Calculated properties

La2Ir4SnSb3 [#115] by r2SCAN -> E above hull 12 meV atom⁻¹, E_coh 5.47 eV per atom, density of states at the Fermi level 0.62 per eV per atom, bare Sommerfeld coefficient 14.6 mJ/(mol K²), crystal density 11.7 g/cm^3, formation enthalpy with spin-orbit coupling -0.725 eV per atom
Zr2WB6 [#191] by r2SCAN -> E above hull 99 meV atom⁻¹, E_coh 7.01 eV per atom, density of states at the Fermi level 0.26 per eV per atom, bare Sommerfeld coefficient 5.58 mJ/(mol K²), crystal density 8.20 g/cm^3, formation enthalpy with spin-orbit coupling -0.725 eV per atom
GdNi2SiH [Cmcm] by r2SCAN -> E above hull 0.0 meV atom⁻¹, E_coh 4.77 eV per atom, density of states at the Fermi level 0.31 per eV per atom, bare Sommerfeld coefficient 3.70 mJ/(mol K²), crystal density 7.96 g/cm^3
Cr2CoIr [#25] by r2SCAN -> E above hull 139 meV atom⁻¹, E_coh 4.69 eV per atom, density of states at the Fermi level 0.67 per eV per atom, bare Sommerfeld coefficient 6.36 mJ/(mol K²), crystal density 11.48 g/cm^3, formation enthalpy with spin-orbit coupling 0.012 eV per atom
Sc4In3Ge [#25] by r2SCAN -> E above hull 123 meV atom⁻¹, E_coh 3.93 eV per atom, density of states at the Fermi level 0.82 per eV per atom, bare Sommerfeld coefficient 15.44 mJ/(mol K²), crystal density 5.41 g/cm^3
Ca2Pt4Ge3P [#115] by r2SCAN -> E above hull 70 meV atom⁻¹, E_coh 5.03 eV per atom, density of states at the Fermi level 0.43 per eV per atom, bare Sommerfeld coefficient 10.1 mJ/(mol K²), crystal density 9.92 g/cm^3, formation enthalpy with spin-orbit coupling -0.817 eV per atom
VFeRuAl [#216] by r2SCAN -> E above hull 30 meV atom⁻¹, E_coh 5.28 eV per atom, density of states at the Fermi level 0.06 per eV per atom, bare Sommerfeld coefficient 0.56 mJ/(mol K²), crystal density 7.89 g/cm^3
YTiFe10 [#47] by r2SCAN -> E above hull 117 meV atom⁻¹, E_coh 4.57 eV per atom, density of states at the Fermi level 0.55 per eV per atom, bare Sommerfeld coefficient 15.6 mJ/(mol K²), crystal density 6.80 g/cm^3
Cu2GaTeS2 [#9] by r2SCAN -> E above hull 64 meV atom⁻¹, E_coh 3.58 eV per atom, density of states at the Fermi level 0.52 per eV per atom, bare Sommerfeld coefficient 7.26 mJ/(mol K²), crystal density 5.20 g/cm^3, formation enthalpy with spin-orbit coupling -0.439 eV per atom
Sc3PdSe [#63] by r2SCAN -> E above hull 84 meV atom⁻¹, E_coh 4.79 eV per atom, density of states at the Fermi level 0.59 per eV per atom, bare Sommerfeld coefficient 6.95 mJ/(mol K²), crystal density 5.00 g/cm^3
ZrFe4Ga [#216] by r2SCAN -> E above hull 115 meV atom⁻¹, E_coh 4.66 eV per atom, density of states at the Fermi level 0.92 per eV per atom, bare Sommerfeld coefficient 12.96 mJ/(mol K²), crystal density 7.74 g/cm^3
Mg5Pt4Cu [#123] by r2SCAN -> E above hull 36 meV atom⁻¹, E_coh 4.26 eV per atom, density of states at the Fermi level 0.23 per eV per atom, bare Sommerfeld coefficient 5.4 mJ/(mol K²), crystal density 10.42 g/cm^3, formation enthalpy with spin-orbit coupling -0.707 eV per atom
Ni8As2P [#12] by r2SCAN -> E above hull 34 meV atom⁻¹, E_coh 4.48 eV per atom, density of states at the Fermi level 0.41 per eV per atom, bare Sommerfeld coefficient 10.8 mJ/(mol K²), crystal density 8.64 g/cm^3
La6CN3F2 [#12] by r2SCAN -> E above hull 25 meV atom⁻¹, E_coh 5.79 eV per atom, density of states at the Fermi level 0.33 per eV per atom, bare Sommerfeld coefficient 9.4 mJ/(mol K²), crystal density 6.83 g/cm^3
Hf11Co4Al9 [#65] by r2SCAN -> E above hull 29 meV atom⁻¹, E_coh 5.51 eV per atom, density of states at the Fermi level 0.40 per eV per atom, bare Sommerfeld coefficient 22.6 mJ/(mol K²), crystal density 9.70 g/cm^3, formation enthalpy with spin-orbit coupling -0.458 eV per atom
BaCa2Ag [Cmcm] by r2SCAN -> E above hull 34 meV atom⁻¹, E_coh 2.41 eV per atom, density of states at the Fermi level 0.90 per eV per atom, bare Sommerfeld coefficient 8.44 mJ/(mol K²), crystal density 3.46 g/cm^3
Sr4GeBi [#15] by r2SCAN -> E above hull 86 meV atom⁻¹, E_coh 2.95 eV per atom, density of states at the Fermi level 0.23 per eV per atom, bare Sommerfeld coefficient 3.30 mJ/(mol K²), crystal density 4.48 g/cm^3, formation enthalpy with spin-orbit coupling -0.717 eV per atom
SrCuMnS3 [P21/m] by r2SCAN -> E above hull 63 meV atom⁻¹, E_coh 4.19 eV per atom, density of states at the Fermi level 0.33 per eV per atom, bare Sommerfeld coefficient 4.68 mJ/(mol K²), crystal density 4.23 g/cm^3
La6Rh3P [#11] by r2SCAN -> E above hull 62 meV atom⁻¹, E_coh 5.17 eV per atom, density of states at the Fermi level 0.57 per eV per atom, bare Sommerfeld coefficient 13.5 mJ/(mol K²), crystal density 6.75 g/cm^3
tantalum disulphide (TaS2) [#166] by r²SCAN+rVV10 -> E above hull 28 meV atom⁻¹, E_coh 6.01 eV per atom, density of states at the Fermi level 0.46 per eV per atom, bare Sommerfeld coefficient 3.27 mJ/(mol K²), crystal density 6.83 g/cm^3, formation enthalpy with spin-orbit coupling -1.175 eV per atom; vs experiment: TaS2 (1T, P-3m1): Sommerfeld coefficient = 1.401 mJ/(mol K²) (powder, quenched; linear fit, large low-T deviation, may include impurity contribution, low-temperature heat capacity); TaS2 (P63/mmc): formation enthalpy = -354 kJ/mol (powder, Kubaschewski's thermochemical tables); TaS2 (hexagonal): density = 6.86 g/cm³ (298 K); TaS2 (phase not stated): cohesive energy = 5.87 eV per atom
Ti8CoAg3 [#123] by r2SCAN -> E above hull 0.0 meV atom⁻¹, E_coh 4.33 eV per atom, density of states at the Fermi level 0.53 per eV per atom, bare Sommerfeld coefficient 15.0 mJ/(mol K²), crystal density 6.45 g/cm^3
Zr3TiAl8 [#160] by r2SCAN -> E above hull 28 meV atom⁻¹, E_coh 4.75 eV per atom, density of states at the Fermi level 0.21 per eV per atom, bare Sommerfeld coefficient 5.9 mJ/(mol K²), crystal density 4.33 g/cm^3
Cm2Tl3Pb3 [Pmmm] by r2SCAN -> E above hull 0.0 meV atom⁻¹, E_coh 3.11 eV per atom, density of states at the Fermi level 0.52 per eV per atom, bare Sommerfeld coefficient 1.49 ×10⁻⁴ k_B/K per atom, crystal density 12.74 g/cm^3, total magnetic moment 0.00 μB per formula unit
La3Ni2Pt7 [#166] by r2SCAN -> E above hull 18 meV atom⁻¹, E_coh 6.01 eV per atom, density of states at the Fermi level 0.55 per eV per atom, bare Sommerfeld coefficient 15.5 mJ/(mol K²), crystal density 14.23 g/cm^3, formation enthalpy with spin-orbit coupling -0.916 eV per atom